Task: estimate the PBEsol result for ScCu4Ga [F-43m].
Answer: volume per atom 13.4 Å^3/atom

Task: estimate the PBEsol result for Sr3FeO [Pm-3m].
Answer: volume per atom 25.7 Å^3/atom

Task: estimate the r2SCAN-L result for LiAlSnPbO6 [R3].
Answer: electron effective mass 0.33 m0

Task: estimate the MACE-MPA-0 (machine-learned potential) result for Ag4RhCu [I422].
Answer: ΔEf 0.24 eV per atom

Q: What does r2SCAN give for Lu2CuO4 [I4/mmm]?
A: The ΔEf is -2.93 eV per atom.

Q: What does r2SCAN give for Fe4Co5 [I4/mmm]?
A: The net magnetic moment μ is 2.30 μ_B/atom.

Q: What does r2SCAN+rVV10 with HSE06 band edges give for a film of half-Heusler VFeSb(110) on cubic ZrO2(110)?
A: The VBO (VFeSb − ZrO2) is 3.04 eV and the CBO (VFeSb − ZrO2) is -0.515 eV.

Q: What does rigid-ion Morse (force field) give for BaSrZr2O6 [I-42m]?
A: The volume per atom is 14.5 Å^3/atom.

Q: What does r2SCAN give for BaCo2B2 [I4/mmm]?
A: The D(EF) is 0.34 per eV per atom.

Q: What does r2SCAN+rVV10 give for cubic Ir(100) grown on cubic CaSe(100) (remark: this method failed a lab check: work of separation)?
A: The work of separation is 1.72 J/m^2.

Q: What does r2SCAN give for Hf4BN3 [C2/m]?
A: The shear elastic modulus is 179 GPa and the modulus of elasticity in tension is 433 GPa.

Q: What does HSE06 give for the complex formed by a C atom occupying an O lattice site and an interstitial Li atom in β-gallium sesquioxide [C2/m] (remark: the host may rearrange around C_O–Li_i(+4))?
A: The net magnetic moment of the defect with charge +4 is 1 μ_B.

Q: What does r2SCAN give for Pd5Cu6Au [Cmmm]?
A: The elastic tensor component C11 is 280 GPa, the elastic tensor component C12 is 74.9 GPa, the elastic tensor component C13 is 161 GPa, the elastic tensor component C22 is 281 GPa, the elastic tensor component C23 is 161 GPa and the elastic tensor component C33 is 193 GPa.

Task: estimate the r2SCAN result for K4Hf5O12 [P-3m1].
Answer: ΔEf -3.24 eV per atom

Task: estimate the r2SCAN result for ScMg2Zr4 [Cmmm].
Answer: absorptive part of the interband relative permittivity at 3 eV 13 and absorptive part of the interband relative permittivity at 5 eV 5.6

Q: What does r2SCAN + SOC give for C5H7BrO2Pd [P-1]?
A: The spin-orbit-induced spin splitting in the valence band is 0.00 meV, the spin-splitting coefficient αVB is 0.00 eV Å, the spin splitting ΔCB is 0.00 meV and the spin-splitting coefficient α for conduction electrons is 0.00 eV Å.

Q: What does PBEsol give for Ce2Se2BrCl [P-4m2] (-1% uniaxial deformation along [001])?
A: The volume per atom is 24.1 Å^3/atom.

Q: What does SevenNet-l3i5 (machine-learned potential) give for Mg3ZnSe4 [P4/mmm]?
A: The wavenumber of the lowest-lying optical phonon at the Brillouin zone centre (negative if imaginary) is -72.28 cm⁻¹.

Task: estimate the r2SCAN+rVV10 result for a-C0.43Si0.31H0.26 (1.889 g/cc) (remark: a learned potential made the glass).
Answer: Cahill-Pohl minimum thermal conductivity at room temperature 1.4 W/mK, high-temperature minimum thermal conductivity (Cahill model) 1.9 W/mK, longitudinal sound velocity 8.10 km s⁻¹ and transverse elastic wave velocity 5.07 km s⁻¹

Q: What does r2SCAN give for La5Ni2In [I4/mcm]?
A: The abs(CQ) for In is 83.6 MHz and the highest NQR transition frequency for In is 13.9 MHz.

Task: estimate the PBEsol+SOC result for FeCu [P4/mmm].
Answer: DOS within ~0.2 eV of EF 0.994 states/eV per atom, maximum site-projected spin moment 2.436 μ_B and largest single-atom μ_orb (magnitude) 0.054 μ_B
Experiment gives Fe0.5Cu0.5 (alloy, Fm-3m) an ordered moment of 2.35 μB (for Fe, low-temperature saturation magnetization).

Q: What does r2SCAN+U give for SrMn(PO4)2 [P-3]?
A: The energy above the convex hull is 16 meV per atom and the mass per unit volume is 3.90 g/cc.

Q: What does r2SCAN+rVV10 give for Ge2SiSe4 [P21/c] (remark: without LO-TO splitting)?
A: The highest phonon wavenumber at q = 0 (without LO–TO splitting) is 444 cm⁻¹.

Task: estimate the HSE06 result for Rb2MgBr3Cl [Immm].
Answer: theoretical band gap Eg 5.37 eV

Q: What does r2SCAN+rVV10 give for PdSnI4 [C2/c]?
A: The EFG Vzz (Sn) is 4.60 ×10²¹ V/m² and the EFG asymmetry parameter η at the Sn site is 0.42.

Task: estimate the HSE06 result for a Sb atom occupying a S lattice site (site 1 of 2) in a sheet of Zr3S5Te (on 1 of 20 sublattice sites).
Answer: workfunction 5.76 eV

Task: estimate the r2SCAN result for BiGaWO6 [P-31c].
Answer: hole effective mass in the ab plane 0.64 m0 and effective hole mass along the crystallographic c axis 0.51 m0

Task: estimate the r2SCAN result for Rh2TiGa [Fm-3m].
Answer: L* 74, a* value 4, b* value 0.00 and metric chroma C*ab 4

Q: What does r2SCAN with HSE06 band edges give for a P atom occupying a Si lattice site in Hf3SiO8 [I-42m] (under the most favorable growth conditions for the defect) (remark: further charges may be stable)?
A: The formation energy E_f of the defect with charge +1 for a Fermi level at the top of the valence band is -3.49 eV.

Q: What does PBEsol give for Rb3TaO8 [I-42m]?
A: The elastic tensor component C33 is 42.65 GPa, the elastic tensor component C44 is 10.31 GPa, the Poisson's ratio (Hill) is 0.302, the longitudinal sound speed in the polycrystalline material is 3.309 km s⁻¹, the polycrystalline transverse sound velocity is 1.761 km s⁻¹ and the elastic-constant Debye temperature TD is 229.8 K.

Q: What does SevenNet-0 (machine-learned potential) give for the (001) surface of Ca2FeN2 [C2/m] (16.9 Å film) (remark: not the ground state)?
A: The surface energy γ is 0.70 J/m^2.

Task: estimate the r2SCAN result for Ag6Zn6In [Immm].
Answer: elastic tensor component C44 21.1 GPa, elastic tensor component C55 20.4 GPa and elastic tensor component C66 39.2 GPa